compound	symmetry	observed	functional	result
PuRa₃Se₇	Imm2, #44	-	r²SCAN+rVV10	largest magnetic moment from the spin density integrated over an atomic sphere 4.28 μ_B
Li11Co2O8	Pmm2	-	r²SCAN+U	largest magnetic moment from the spin density integrated over an atomic sphere 2.80 μ_B
IrFe	C2/m, #12	-	DFT (r2SCAN)	largest magnetic moment from the spin density integrated over an atomic sphere 3.12 μ_B
Zr6FeGa2	P-62m	-	DFT (r2SCAN)	largest magnetic moment from the spin density integrated over an atomic sphere 1.37 μ_B
NbCrO₄	C2/m, #12	-	r²SCAN+U	largest magnetic moment from the spin density integrated over an atomic sphere 2.38 μ_B
RuMnLaAs₂	I4̄m2, #119	-	DFT (r2SCAN)	largest magnetic moment from the spin density integrated over an atomic sphere 3.55 μ_B
Fe₂LaB₂	I4/mmm, #139	-	DFT (r2SCAN)	largest magnetic moment from the spin density integrated over an atomic sphere 1.45 μ_B
CuF2	P42/mnm	CuF2 (P21/c): ordered moment 0.75 μB (for Cu, at 1.9 K, by neutron diffraction, on a powder)	r²SCAN+U	largest magnetic moment from the spin density integrated over an atomic sphere 0.80 μ_B; average spin splitting within 1 eV below the valence band maximum 0.092 eV; splitting between spin-up and spin-down bands averaged over the bottom 1 eV of empty states 0.063 eV; altermagnetic stabilisation energy, min E_other − min E_AM 2.3 meV per magnetic atom
ZrCo	Pnma	-	DFT (r2SCAN)	largest magnetic moment from the spin density integrated over an atomic sphere 0.89 μ_B; altermagnetic stabilisation energy, min E_other − min E_AM -31 meV per magnetic atom
MnGa4	Im-3m	ordered moment 0.8 μB (for Mn, at 1.5 K, by neutron powder diffraction, on a polycrystal)	DFT (r2SCAN)	largest magnetic moment from the spin density integrated over an atomic sphere 1.90 μ_B
PbTcP₂O₈	C2/m, #12	-	DFT (r2SCAN)	largest magnetic moment from the spin density integrated over an atomic sphere 1.67 μ_B
Al₅Co₆V	Cmmm, #65	-	DFT (r2SCAN)	largest magnetic moment from the spin density integrated over an atomic sphere 0.87 μ_B
Pd₉CoTi₂	P4/mmm, #123	-	DFT (r2SCAN)	largest magnetic moment from the spin density integrated over an atomic sphere 2.32 μ_B
Mn₉Nb₂Sc	C2/m, #12	-	DFT (r2SCAN)	largest magnetic moment from the spin density integrated over an atomic sphere 3.41 μ_B
GdRu2SiC	Cmcm	-	DFT (r2SCAN)	largest magnetic moment from the spin density integrated over an atomic sphere 6.99 μ_B
Mn3SnC	Pm-3m	ordered moment 2.5 μB (cubic antiperovskite, for Mn, 6 K, neutron powder diffraction)	DFT (r2SCAN)	largest magnetic moment from the spin density integrated over an atomic sphere 3.04 μ_B
AmBi₂O₄I	P4/mmm, #123	-	DFT (r2SCAN)	largest magnetic moment from the spin density integrated over an atomic sphere 5.54 μ_B
Na₅LiCo₂C₂O₁₄P₂	P1, #1	-	r²SCAN+U	largest magnetic moment from the spin density integrated over an atomic sphere 2.62 μ_B
double perovskite WNiBa₂O₆	-	ordered moment 2.3 μB (perovskite, for Ni, neutron diffraction)	r²SCAN+U	largest magnetic moment from the spin density integrated over an atomic sphere 1.73 μ_B
alpha-Co₂P₂O₇	-	-	r²SCAN+U	largest magnetic moment from the spin density integrated over an atomic sphere 2.65 μ_B; altermagnetic stabilisation energy, min E_other − min E_AM -2.1 meV per magnetic atom
Pd₂O₃	C2/m, #12	-	DFT (r2SCAN)	largest magnetic moment from the spin density integrated over an atomic sphere 0.38 μ_B
Ti₁₁MgO₂₀	Cm, #8	-	r²SCAN+U	largest magnetic moment from the spin density integrated over an atomic sphere 0.66 μ_B; altermagnetic stabilisation energy, min E_other − min E_AM -2.5 meV per magnetic atom
Hf₃CrS₈	R3̄m, #166	-	r²SCAN+rVV10	largest magnetic moment from the spin density integrated over an atomic sphere 2.63 μ_B
AgPtIrO6	P-31c	-	DFT (r2SCAN)	largest magnetic moment from the spin density integrated over an atomic sphere 0.72 μ_B
CoAgZn6	Pmm2	-	DFT (r2SCAN)	largest magnetic moment from the spin density integrated over an atomic sphere 1.49 μ_B
CeLaO₂Br₂	P4mm, #99	-	r²SCAN+rVV10	largest magnetic moment from the spin density integrated over an atomic sphere 0.94 μ_B
K3Co2F7	C2	-	r²SCAN+U	largest magnetic moment from the spin density integrated over an atomic sphere 2.62 μ_B; altermagnetic stabilisation energy, min E_other − min E_AM -34 meV per magnetic atom
CoNi5Al6	Cmmm	-	DFT (r2SCAN)	largest magnetic moment from the spin density integrated over an atomic sphere 1.19 μ_B